Crystal & Space group & System & Functional & Remark & Result & observed \\
\hline
Zr$_{3}$MoRh$_{2}$ & P4/mmm & - & PBEsol+DMFT & - & electronic heat capacity coefficient γ 9.624 mJ/(mol K²) & - \\
Sc$_{3}$SbTe$_{2}$ & C2/c & - & r2SCAN+rVV10 & - & energy above hull 41 meV/atom; cohesive energy 4.68 eV/atom; states at Fermi level 0.56 per eV per atom; unenhanced Sommerfeld coefficient 7.92 mJ/(mol K²); density 5.62 g/cm³; formation energy with spin-orbit coupling -1.264 eV/atom & - \\
CaLaPtAg & Amm2 & - & r²SCAN & - & energy above hull 40 meV/atom; cohesive energy 4.39 eV/atom; states at Fermi level 0.67 per eV per atom; unenhanced Sommerfeld coefficient 6.32 mJ/(mol K²); density 7.77 g/cm³; formation energy with spin-orbit coupling -0.728 eV/atom & - \\
FeSi-type cobalt monosilicide & - & double counting: fixed, bands: pbesol, kelvin: 600 & PBEsol+DMFT at 600 K with a fixed double counting, paramagnetic & - & paramagnet's gap by DMFT 0.0 eV; mass enhancement by DMFT 1.32; electronic heat capacity coefficient γ by DMFT, per formula unit 1.0 mJ/(mol K²); paramagnet's largest lasting local moment along one axis by DMFT 0.06 μB; largest instantaneous local moment along one axis by DMFT 1.32 μB & CoSi (P213): Sommerfeld coefficient 1 mJ/(mol K²) (at a low temperature, from the heat capacity, on a single crystal) \\
HfCoAs & Pnma & (001) surface, 10.7 Å film & PBEsol+DMFT & - & electronic heat capacity coefficient γ 4.311 mJ/(mol K²) & - \\
Y2CuTe4 & Fd-3m & - & r2SCAN+rVV10 & - & energy above hull 91 meV/atom; cohesive energy 4.40 eV/atom; states at Fermi level 0.39 per eV per atom; unenhanced Sommerfeld coefficient 6.51 mJ/(mol K²); density 5.62 g/cm³; formation energy with spin-orbit coupling -1.135 eV/atom & - \\
zirconium orthogermanate (ZrGeO4) & I4$_{1}$/a & - & r2SCAN, quasi-harmonic to first order, at constant pressure, with the electrons' part, if any & - & heat capacity at constant pressure at 300 K by r2SCAN 108.0 J/(mol K) & - \\
La$_{6}$Ni$_{2}$Au & Immm & - & r²SCAN & - & energy above hull 15 meV/atom; cohesive energy 4.37 eV/atom; states at Fermi level 0.84 per eV per atom; unenhanced Sommerfeld coefficient 17.73 mJ/(mol K²); density 7.42 g/cm³; formation energy with spin-orbit coupling -0.343 eV/atom & - \\
BaY$_{3}$InSi$_{2}$ & Pm & - & PET-OMat, harmonic, on a structure that the potential relaxed and DFT didn't & - & ratio of the lowest phonon gap's upper edge to its lower (1 if there is no gap) by a learned potential 1.15; zero-point energy by a learned potential 26.2 meV per atom; vibrational entropy at 298 K by a learned potential 273.7 J/(mol K) & - \\
MgGaSn & P-1 & - & r²SCAN & - & energy above hull 120 meV/atom; cohesive energy 2.63 eV/atom; states at Fermi level 0.31 per eV per atom; unenhanced Sommerfeld coefficient 2.19 mJ/(mol K²); density 5.20 g/cm³; formation energy with spin-orbit coupling -0.021 eV/atom & - \\
amorphous Hf39Zr27La26Al8 oxynitride with 42% N & - & - & r2SCAN+rVV10 & a learned potential made the glass & vibrational entropy at 300 K 2.59 k_B per atom; zero-point energy 64.5 meV/atom & - \\
TiMn$_{2}$Al$_{5}$ & I4/mmm & - & r2SCAN, quasi-harmonic to first order, at constant pressure, with the electrons' part, if any & - & heat capacity at constant pressure at 300 K by r2SCAN 180.0 J/(mol K) & - \\
Pb$_{2}$EuAtF$_{5}$ & P4/nmm & - & r²SCAN & - & energy above hull 83 meV/atom; states at Fermi level 0.15 per eV per atom; unenhanced Sommerfeld coefficient 3.24 mJ/(mol K²); density 8.12 g/cm³; formation energy with spin-orbit coupling -2.630 eV/atom & - \\
HNiS2 & Pmn21 & - & PBEsol+DMFT & - & electronic heat capacity coefficient γ 3.456 mJ/(mol K²) & - \\
amorphous Hf$_{34.4}$Al$_{2.6}$O$_{43.5}$N$_{19.5}$ & - & - & r2SCAN+rVV10 & a learned potential made the glass & vibrational entropy at 300 K 2.43 k_B per atom; zero-point energy 69.0 meV/atom & - \\
MnFeAlSi & I-4m2 & - & r²SCAN & - & energy above hull 52 meV/atom; cohesive energy 4.31 eV/atom; states at Fermi level 0.32 per eV per atom; unenhanced Sommerfeld coefficient 2.96 mJ/(mol K²); density 5.58 g/cm³ & - \\
MnPd5Au6 & Immm & - & r²SCAN & - & energy above hull 10 meV/atom; cohesive energy 3.89 eV/atom; states at Fermi level 0.32 per eV per atom; unenhanced Sommerfeld coefficient 9.1 mJ/(mol K²); density 15.12 g/cm³; formation energy with spin-orbit coupling -0.209 eV/atom & - \\
Sc2RuAg & Fm-3m & - & r²SCAN & - & energy above hull 80 meV/atom; cohesive energy 4.75 eV/atom; states at Fermi level 0.56 per eV per atom; unenhanced Sommerfeld coefficient 5.32 mJ/(mol K²); density 6.96 g/cm³ & - \\
Ta2ZrVN4 & P4mm & - & PBEsol+DMFT & not the ground state & electronic heat capacity coefficient γ 17.600 mJ/(mol K²) & - \\
Ti$_{3}$Pt$_{2}$PdCu$_{2}$Al & Amm2 & - & PBEsol+DMFT & - & electronic heat capacity coefficient γ 27.549 mJ/(mol K²) & - \\
Ca$_{2}$CrN$_{3}$ & P-1 & - & r²SCAN & - & isochoric heat capacity (50 K) 13.2 J/(mol K); isochoric heat capacity (100 K) 46.8 J/(mol K); isochoric heat capacity (200 K) 90.6 J/(mol K); isochoric heat capacity (298 K) 112.8 J/(mol K); isochoric heat capacity (600 K) 137.4 J/(mol K); isochoric heat capacity (1000 K) 144.6 J/(mol K) & - \\
Hf$_{3}$Fe$_{2}$Si$_{3}$ & Cmcm & - & r²SCAN & - & energy above hull 26 meV/atom; cohesive energy 6.00 eV/atom; states at Fermi level 0.42 per eV per atom; unenhanced Sommerfeld coefficient 8.00 mJ/(mol K²); density 9.86 g/cm³; formation energy with spin-orbit coupling -0.703 eV/atom & - \\
Y$_{8}$As$_{3}$PSe$_{4}$ & R-3m & - & r²SCAN & - & energy above hull 2 meV/atom; cohesive energy 5.44 eV/atom; states at Fermi level 0.36 per eV per atom; unenhanced Sommerfeld coefficient 13.4 mJ/(mol K²); density 5.51 g/cm³ & - \\
amorphous GeSbSe (atomic ratio Ge:Sb:Se = 31:37:32) & - & - & r2SCAN+rVV10 & a learned potential made the glass & vibrational entropy at 300 K 5.12 k_B per atom; zero-point energy 23.9 meV/atom & - \\